{"compound": "Mg₄Pd₅Sn", "space_group": "P4/mmm", "method": "r2SCAN meta-GGA", "ε″ (interband, 3 eV)": 7.4, "ε″ (interband, 5 eV)": 5.3}
{"compound": "cubic cadmium sulfide (110) on top of cubic germanium(110), fit 3", "method": "r2SCAN+rVV10 with dielectric-dependent hybrid r2SCAN band edges", "remark": "this method missed its lab check", "ΔE_v (film relative to the substrate) [eV]": -2.39, "ΔE_c (film relative to the substrate) [eV]": -0.40, "measured": "the interface of Ge with CdS: valence band offset 1.73 eV (Ge's edge is the higher, no intralayer), conduction band offset 0 eV (in size, amorphous Ge on cleaved CdS, photoemission)"}
{"compound": "MnPd₂Ag", "space_group": "P4/mmm", "method": "r2SCAN meta-GGA", "nearest-neighbour Mn–Pd distance [Å]": 2.76, "nearest-neighbour Pd–Ag distance [Å]": 2.76}
{"compound": "In₂Ga₃AlP₆", "space_group": "P-4m2", "method": "DFT-LDA", "calculated direct band gap [eV]": 1.057}
{"compound": "Ce6Pd12In5", "space_group": "P63/mcm", "method": "r2SCAN meta-GGA", "Pd–Pd nearest-neighbor distance [Å]": 2.68, "nearest-neighbour Pd–In distance [Å]": 2.70, "nearest-neighbour Ce–Pd distance [Å]": 2.89}
{"compound": "InTa(PO₄)₂(SO₄)", "space_group": "Cc", "system": "H interstitial defect (Hᵢ), defect formation energy minimized over growth conditions", "method": "r2SCAN with HSE06 band edges", "formation energy E_f of the defect with charge +1 for a Fermi level at the top of the valence band [eV]": -2.44, "formation energy E_f of the defect with charge 0 for a Fermi level at the top of the valence band [eV]": 1.25, "formation energy E_f of the defect with charge -1 for a Fermi level at the top of the valence band [eV]": 5.98}
{"compound": "ScMg₂Ag", "space_group": "Cmcm", "method": "r2SCAN meta-GGA", "elastic stiffness constant C44 [GPa]": 37.5, "elastic stiffness constant C55 [GPa]": 54.4, "elastic stiffness constant C66 [GPa]": 32.7}
{"compound": "C₁₀H₈CdN₂O₂S₂", "space_group": "P2₁/c", "method": "HSE06 hybrid DFT", "calculated min. direct gap [eV]": 3.54, "calculated E_g (with SOC) [eV]": 3.54}
{"compound": "Ca2ZnGa3", "space_group": "Cm", "method": "r2SCAN meta-GGA", "magnetization M [Bohr magnetons per atom]": 0.00}
{"compound": "Y₆GeS₄", "space_group": "Cmcm", "method": "r2SCAN meta-GGA", "volume-normalised absorption cross-section of a small spherical particle in water over 400–700 nm [μm²/μm³]": 32, "volume-normalised absorption cross-section of a small spherical particle in water over 700–1350 nm [μm²/μm³]": 7.9}
{"compound": "Na₂Pd(SeO₄)₂", "space_group": "P-1", "method": "r2SCAN shifted to the HSE06 gap", "n at 589 nm along the indicatrix axis 21° from the crystallographic c axis": 1.65, "n (λ = 589 nm, E at 22° to a)": 1.80, "refractive index n at 50° from [010] (λ = 589 nm)": 1.80}
{"compound": "AcNiSn2", "space_group": "Cmcm", "method": "r2SCAN meta-GGA", "Fermi-level DOS including spin-orbit effects [per eV per atom]": 0.45}
{"compound": "Mg₄NbS₄O", "space_group": "Cm", "method": "DFT (PBEsol)", "formation energy from the elements [eV per atom]": -1.35}
{"compound": "Pb₃Sn₂CdTe₆", "space_group": "C2/m", "system": "0.5 GPa", "method": "MACE-MPA-0 (machine-learned potential)", "volume [Å^3/atom]": 33.0}
{"compound": "ilmenite-type LiNbO3", "space_group": "R-3", "system": "Ti on Nb's site", "method": "HSE06 hybrid DFT", "(+2/+1) thermodynamic transition level above the valence band edge [eV]": 0.91, "(+2/+1) thermodynamic transition level below the conduction band edge [eV]": 4.58, "(+1/-1) thermodynamic transition level above the valence band edge [eV]": 1.33, "(+1/-1) thermodynamic transition level below the conduction band edge [eV]": 4.16}
{"compound": "hcp Tm", "space_group": "P6₃/mmc", "system": "H interstitial defect (Hᵢ)", "method": "r2SCAN meta-GGA", "remark": "4f moments left out", "single-atom hydrogen binding energy in the host [eV]": 1.09, "volume change on inserting one H atom [Å³]": 2.3, "total magnetic moment of the cell with one extra H atom relative to the pristine cell [μ_B]": -0.75}
{"compound": "HfZr₂N₄", "space_group": "Cmcm", "method": "r2SCAN meta-GGA", "remark": "has imaginary modes; without LO-TO splitting", "highest-frequency Γ mode without LO–TO splitting [cm^-1]": 708}
{"compound": "ErSi₂", "space_group": "Cmcm", "method": "r2SCAN meta-GGA", "worst-axis resistivity scaling figure of merit ρ_0 × λ [×10⁻¹⁶ Ω m²]": 33.1}
{"compound": "CaSnO₃", "space_group": "Imma", "system": "(101) face, O termination above Sn₂O₂, from the bulk band edges", "method": "HSE06 hybrid DFT", "valence band maximum below the vacuum level [eV]": 6.87, "measured": "CaSnO3 (Pnma): surface ionisation energy 8.207 eV (film, 17 nm, in situ UPS)"}
{"compound": "MnCuAl₂", "space_group": "I4/mmm", "system": "double counting: fixed, bands: pbesol, kelvin: 600", "method": "PBEsol+DMFT at 600 K with a fixed double counting", "magnetic-ion PDOS normalized to the total DOS at the poorer DMFT gap edge (0 when the gap is absent or determined by a wide band) [%]": 0.00, "mean long-time local moment on manganese in dynamical mean-field theory [μ_B]": 2.14}
{"compound": "CsTaF3", "space_group": "Pm-3m", "system": "on the lattice of CsVF3", "method": "PBEsol+SOC", "remark": "doubtful: a missing or small moment may come from starting with too little spin, or none", "density of states within about 0.4 eV of the Fermi energy [states/eV per atom]": 0.789}
{"compound": "V7Tc7Ni3Al4B14", "space_group": "Amm2", "method": "r2SCAN meta-GGA", "shear elastic modulus [GPa]": 175, "Young's modulus E [GPa]": 430}
{"compound": "Ba₂LiMgAu₄Zn₄", "space_group": "C2/m", "method": "vdW-DF3-opt1", "remark": "doubtful: it includes the strain energy of another functional's geometry", "formation energy from the elements [eV per atom]": -0.52}
{"compound": "Y₂Co₂In", "space_group": "Immm", "method": "HSE06 hybrid DFT", "density of states within about 0.2 eV of the Fermi energy [states/eV per atom]": 0.334, "spin polarisation of the electronic states near the Fermi level [%]": -7.26, "largest atomic spin magnetic moment [μ_B]": 1.915}
{"compound": "SrMn2(PO4)2", "space_group": "R-3", "system": "at 300 K", "method": "r2SCAN+U", "upper cut-off frequency enclosing 50% of the integrated spectral thermal conductivity κ(ω) for 100 nm grains [cm^-1]": 104, "upper cut-off frequency enclosing 90% of the integrated spectral thermal conductivity κ(ω) for 100 nm grains [cm^-1]": 511}
{"compound": "Sr₃ZrTi₂O₉", "space_group": "P-3m1", "system": "in the unit cell of Ba₃ZrTi₂O₉", "method": "AM05", "orientationally averaged effective hole mass (harmonic average) [m_0]": 1.308}
{"compound": "FeNb₂O₇", "space_group": "P-1", "method": "r2SCAN+U+rVV10", "calculated band gap [eV]": 1.42}
{"compound": "LaLuNi₆Cu₄", "space_group": "P6/mmm", "method": "N12", "calculated band gap [eV]": 0.00}
{"compound": "SmBi3S6", "space_group": "P21/m", "method": "r2SCAN+rVV10", "remark": "4f levels left out", "energy above the ground-state hull [meV per atom]": 7, "crystallographic density D_x [g cm⁻³]": 6.35, "heat of formation with spin-orbit effects included [eV per atom]": -0.862}
{"compound": "hexagonal ZnTe", "space_group": "P6₃mc", "method": "r2SCAN and r2SCAN+rVV10", "high-frequency relative permittivity": 7.64, "ε_ion": 2.34, "refractive index": 2.76, "birefringence": 0.029, "below-bandgap Fresnel reflectance": 0.220, "electronic polarizability α_e [Å³ per formula unit]": 9.25, "measured": "ZnTe (cubic, F-43m): electronic permittivity 7.3 (300 K); ZnTe (zincblende, F-43m): refractive index 2.72 (at 2870 nm)"}
{"compound": "K2NiF4-type Ca2SiO4", "space_group": "I4/mmm", "method": "r2SCAN meta-GGA", "compression modulus [GPa]": 172, "measured": "Ca2SiO4 (P21/c): bulk modulus 103 GPa (powder)"}
{"compound": "ZnTiO₃", "space_group": "R-3c", "method": "HSE06 hybrid DFT", "calculated band gap [eV]": 4.01, "measured": "ZnTiO3 (R-3): band gap 3.1 eV"}